crystal  symmetry  case  experiment  theory  remark  result
La7Sn3N2  Cmmm  -  -  DFT (PBEsol)  -  G 35 GPa; modulus of elasticity in tension 88 GPa
Sr5Au2Bi  I4/mcm  -  -  DFT (r2SCAN)  -  G 14.4 GPa; modulus of elasticity in tension 37.3 GPa; Poisson's ratio 0.30; crystal density 6.16 g/cc; bulk modulus 30.0 GPa; universal anisotropic index 0.36
RhV<sub>6</sub>W  Cmmm, orthorhombic  -  -  DFT (r2SCAN)  -  ħω_p 5.13 eV; root mean square (RMS) electron velocity on the Fermi surface 4.20 ×10⁵ m/s; figure of merit ρ<sub>0λ</sub> 8.63 ×10⁻¹⁶ Ω m²; ω<sub>p</sub>,min 4.94 eV; ω<sub>p</sub>,max 5.46 eV; product of bulk resistivity and mean free path (ρ<sub>0λ</sub>) along the optimal axis 8.19 ×10⁻¹⁶ Ω m²
AgGeLaTe<sub>3</sub>  P2<sub>1</sub>/m, monoclinic  -  -  r2SCAN and r2SCAN+rVV10  -  high-frequency dielectric constant 13.4; vibrational part of the static dielectric constant 23.3; refraction index 3.66; birefringence 0.287; normal-incidence reflectance below the band gap 0.326; electronic polarizability 33.8 Å³ per formula unit
AlCoNiSi<sub>2</sub>  P2/c, monoclinic  2:2 superlattice  -  SevenNet-l3i5 (machine-learned potential)  -  V/N 12.7 Å3/atom
nickel monogermanide  P2<sub>1</sub>3, cubic  +2% axial strain in the [111] direction  -  PET-MAD-S 1.6 (machine-learned potential)  -  energy relative to the unstrained structure 1.329 meV/atom; uniaxial stress (tension positive) 1.675 GPa
Ir<sub>4</sub>ScY<sub>3</sub>  P4/mmm, tetragonal  -  -  DFT (r2SCAN)  -  ħω_p 5.34 eV; root mean square (RMS) electron velocity on the Fermi surface 8.88 ×10⁵ m/s; figure of merit ρ<sub>0λ</sub> 15.9 ×10⁻¹⁶ Ω m²; ω<sub>p</sub>,min 4.79 eV; ω<sub>p</sub>,max 6.30 eV; product of bulk resistivity and mean free path (ρ<sub>0λ</sub>) along the optimal axis 10.7 ×10⁻¹⁶ Ω m²
zinc(II) sulfide  P3m1, trigonal  -  ZnS (P63mc): volume = 19.81 Å³/atom (diffraction)  Stillinger-Weber (force field)  -  V/N 19.7 Å3/atom
a-Hf<sub>0.8</sub>Al<sub>0.2</sub>O<sub>1.38</sub>N<sub>0.35</sub> on a ML WSe<sub>2</sub> substrate  -  -  -  dielectric-dependent PBE0  a learned potential made the glass; this method failed its lab check  computed insulator band gap 4.872 eV
Ba2BiSbO6  C2/m  -  -  DFT (r2SCAN)  -  mean Bi–neighbor distance (6 nearest neighbors) 2.321 Å; mean Sb–neighbor distance (6 nearest neighbors) 2.001 Å
Am<sub>6</sub>MoO<sub>12</sub>  R-3, rhombohedral  -  -  DFT (r2SCAN)  -  per-atom electron population of the occupied Am(6d) states 1.1; occupied Am 6d band center relative to the Fermi level -4.88 eV; per-atom electron population of the occupied Am(5f) states 6.2; occupied Am 5f band center relative to the Fermi level -1.03 eV; per-atom electron population of the occupied Mo(4d) states 3.4; occupied Mo 4d band center relative to the Fermi level -6.06 eV
PtSSi  -  (100)-oriented film, t ≈ 9 Å, outermost S atoms replaced with O  -  DFT (r2SCAN)  -  electron affinity χ 4.88 eV
alpha-Hg<sub>2</sub>O<sub>7</sub>Te<sub>2</sub>  -  -  -  hybrid DFT (HSE06)  -  computed band gap 3.07 eV
AuLaZn  Pnma, orthorhombic  -  -  DFT (r2SCAN)  metallic, and in good metals electrons carry most of the heat  ratio of bulk to shear moduli (K/G) 3.16; v<sub>l</sub> 3.11 km s⁻¹; S-wave velocity V<sub>S</sub> 1.47 km s⁻¹; mean sound speed 1.65 km s⁻¹; Debye characteristic temperature 173 K; minimum lattice thermal conductivity 0.42 W m⁻¹ K⁻¹
Y3Pt4  R-3  -  -  DFT (r2SCAN)  -  G 33.3 GPa; modulus of elasticity in tension 91.5 GPa; Poisson's ratio 0.38; crystal density 12.1 g/cc; bulk modulus 122 GPa; universal anisotropic index 0.27
V6GaSb  Pm-3  -  -  r2SCAN+SOC  -  D(E) averaged from about 0.2 eV below to about 0.2 eV above E<sub>F</sub> 1.473 states/eV per atom
β-beryllia  -  (001)-plane biaxial strain: +2.4%, cell clamped out of plane  unstrained BeO (P63mc): band gap = 10.6 eV  PBEsol+D3(BJ)  -  computed band gap 6.68 eV
ZrFeSi  P4/nmm  -  -  DFT (r2SCAN)  -  computed band gap 0.00 eV
(010)-oriented silver manganese phosphate surface  P-1, triclinic  Ag-terminated, with O (out of AgO), Ag (out of AgO) and PO beneath  -  r2SCAN+U  -  surface energy σ 0.77 J/m2
AuSi<sub>3</sub>Sr  I4mm, tetragonal  -  -  DFT (r2SCAN)  -  T<sub>c</sub> using a Morel–Anderson pseudopotential μ* of 0.10 2.3 K; T<sub>c</sub> using a Morel–Anderson pseudopotential μ* of 0.16 0.66 K
La2MnRh3As4  P-4m2  -  -  DFT (r2SCAN)  -  V/N 19.0 Å3/atom
WS<sub>0.222</sub>Se<sub>1.778</sub>  P6<sub>3</sub>/mmc, hexagonal  random substitutional alloy  -  hybrid DFT (HSE06)  -  computed band gap in the presence of spin-orbit coupling 1.44 eV; computed minimum direct band gap 1.96 eV; computed bowing constant of the band gap 0.04 eV
non-crystalline Al<sub>40</sub>O<sub>60</sub>  -  aluminum vacancy, mean across sites  -  hybrid DFT (HSE06)  this method failed its lab check; a learned potential made the glass  ε(−1/−2) − E<sub>v</sub> 2.18 eV; E<sub>c</sub> − ε(−1/−2) 3.29 eV; ε(−2/−3) − E<sub>v</sub> 2.31 eV; E<sub>c</sub> − ε(−2/−3) 3.15 eV; ε(−1/−3) − E<sub>v</sub> 2.24 eV; E<sub>c</sub> − ε(−1/−3) 3.22 eV
Au<sub>2</sub>CuZn  I-4m2, tetragonal  -  -  DFT (r2SCAN)  -  formation energy from the elements -0.14 eV atom⁻¹